Computed values

## BiOBr (R$\bar{3}$m), no spin
PBE results
density: 6.52 g/cm³
cohesive energy: 3.38 eV/atom
observed: BiOBr (P4/nmm): density = 8.1 g/cm³

## TiNb$_{2}$Ge$_{2}$ (titanium niobium germanide) (P4/mbm), no spin
r2SCAN results
volume: 16.4 Å³ per atom

## Cr$_{2}$OCl$_{2}$ (C2/m)
r2SCAN+rVV10 results
volume: 17.4 Å³ per atom

## ordered Cd$_{0.5}$Zn$_{0.5}$Cl$_{2}$ (P2/m), atomically thin sheet, 3 layers
PET-OMat-S+D3(BJ) (machine-learned potential) results
cleavage energy: 0.21 J/m²

## KSbTe$_{2}$ (Fd$\bar{3}$m)
r2SCAN+rVV10 results
density: 4.96 g/cm³
energy above competing phases: 28 meV/atom
cohesive energy: 2.76 eV/atom

## NaVF3 (Pnma)
PBE results
density: 3.44 g/cm³
energy above competing phases: 84 meV/atom
cohesive energy: 4.57 eV/atom

## B$_{2}$NAs (P$\bar{4}$m2), +2% biaxial strain in the (100) plane, other dimensions held
HSE06 results
calculated band gap: 0.74 eV

## ordered Zr$_{0.75}$Ti$_{0.25}$C (Pm$\bar{3}$m)
PET-OMAD-S (machine-learned potential) results
shear modulus (Hill average): 145.4 GPa
Young's modulus (Hill average): 356.4 GPa
highest zone-centre vibration of the computed cell: 564.9 cm⁻¹
energy of mixing from ZrC and TiC in the Fm-3m structure: 66.79 meV/atom
Poisson's ratio (Hill average): 0.225
longitudinal speed of sound in a polycrystal: 8.038 km/s

## K$_{2}$NbVO$_{6}$ (potassium niobium vanadium oxide) (C2/m)
PBEsol results
volume: 15.5 Å³ per atom

## YSeF (P4$_{2}$/mmc)
r2SCAN, Reuss's bound at 300 K results
Reuss bulk modulus at 300 K by r2SCAN: 70 GPa

## GaBP$_{2}$ (P3m1), at 3 GPa
PBEsol results
lattice constant a: 3.455 Å
lattice constant c: 5.867 Å
density: 3.900 g/cm³
mean distance to the nearest neighbour: 2.059 Å
shortest distance from Ga to its first shell of neighbours: 2.231 Å
longest distance from Ga to its first shell of neighbours: 2.311 Å

## intermetallic Nb$_{3}$Ru$_{5}$ (Cmmm), no spin
PBE results
volume: 15.4 Å³ per atom

## intermetallic ThIn (I4/mmm)
PBEsol results
density: 10.55 g/cm³
states at Fermi level: 1.00 per eV per atom

## NaMgGe (sodium magnesium germanide) (P4/nmm)
r2SCAN results
remark: doubtful: the cell is unstable against strain in DFT
elastic constant C11: 24.14 GPa
elastic constant C12: 35.68 GPa
elastic constant C13: 25.50 GPa
elastic constant C33: 50.13 GPa
elastic constant C44: 16.18 GPa

## ordered Mg$_{0.5}$Zn$_{0.5}$Cl$_{2}$ (C2/m), atomically thin sheet, 1 layer
PBE+D3(BJ) results
cleavage energy: 0.20 J/m²

## IrBe$_{2}$B$_{2}$ (iridium beryllium boride) (P4/nmm)
r2SCAN results
volume: 8.9 Å³ per atom

## HfTiSi (hafnium titanium silicide) (F$\bar{4}$3m)
LDA results
magnetic moment: 0.39 μB per atom

## YTiTaO6 (Pc)
r2SCAN results
magnetic moment: 0.00 μB per atom

## WS$_{2}$ (tungsten sulfide) (P6$_{3}$/mmc), on the lattice of WSe2
r2SCAN+rVV10 results
lowest optical phonon at the zone centre (negative if imaginary): 13.57 cm⁻¹

## AlN (aluminum nitride), +2% uniaxial strain along [0001]
PBEsol results
lowest optical phonon at the zone centre (negative if imaginary): 229.7 cm⁻¹
mean electronic relative permittivity: 4.616
long-wavelength refractive index (mean over directions): 2.148
birefringence (extraordinary less ordinary index): 0.062
observed: unstrained AlN (P63mc): electronic permittivity = 4.6; unstrained AlN (wurtzite, P63mc): refractive index = 2.15 (300 K, infrared)

## WZ InP
MACE-MPA-0 (machine-learned potential) results
remark: without LO-TO splitting
highest zone-center phonon: 319 cm⁻¹
observed: InP (zincblende, F-43m): highest zone-centre phonon = 308.2 cm⁻¹ (4.2 K, quoted from earlier work)

## CsNi(CN)$_{2}$Cl (I4/mmm)
r2SCAN results
density: 3.33 g/cm³
energy above competing phases: 149 meV/atom
cohesive energy: 4.99 eV/atom

## MnZrV$_{2}$O$_{8}$ (manganese zirconium vanadium oxide) (P2)
r2SCAN+U results
lesser of the donor's d share of the valence edge and the acceptor's d share of the conduction edge: 44 %

## CsCl-type InRh (Pm-3m)
LDA results
volume: 15.9 Å³ per atom
observed: volume = 16.32 Å³/atom (diffraction)